Computed values

formula  symmetry  method  remark  result  experimental value
Tl4PbTe3  I4/mcm  HSE06  -  calculated bandgap energy 0.37 eV  band gap = 0.19 eV (tetragonal, single crystal, ellipsometry / UV-vis diffuse reflectance)
caustic soda (NaOH)  P21/m  r²SCAN+rVV10  has imaginary modes; without LO-TO splitting  highest optical phonon frequency at Γ 3776 1/cm  -
MoNi4Pt3  Immm  r2SCAN  -  electric field gradient V_zz at Mo -1.86 ×10²¹ V/m²; absolute value of eQV_zz/h at the molybdenum nucleus 0.992 MHz; frequency of the uppermost Mo NQR line 0.272 MHz  -
Sr3Ni  Pnma  r2SCAN  -  Fermi-level density of states 0.62 per eV per atom  -